trigonal ordered PbZnSe₁.₅Te₀.₅ in P3m1 / hybrid DFT (HSE06) / theoretical direct gap E_g,dir: 1.792 eV
rhombohedral ordered Hg₀.₂Cd₀.₈S₀.₂Te₀.₈ in R3m / hybrid DFT (HSE06) / theoretical direct gap E_g,dir: 0.716 eV / hole effective mass (harmonic mean over directions): 0.182 m0
monoclinic CaAlSiN₃ (CASN) in P2₁ / DFT (r2SCAN) / theoretical direct gap E_g,dir: 3.854 eV; vs experiment: CaAlSiN3 (orthorhombic, Cmc21): band gap 4.91 eV
tetragonal SrCuSeF in P4/nmm, +0.75% equibiaxial strain in (001) / RS-DDH / theoretical direct gap E_g,dir: 2.575 eV / median of the energy distribution of optical transitions: 7.165 eV; vs experiment: SrCuSeF (P4/nmm): band gap 2.8 eV (film, UV-vis-NIR optical transmission)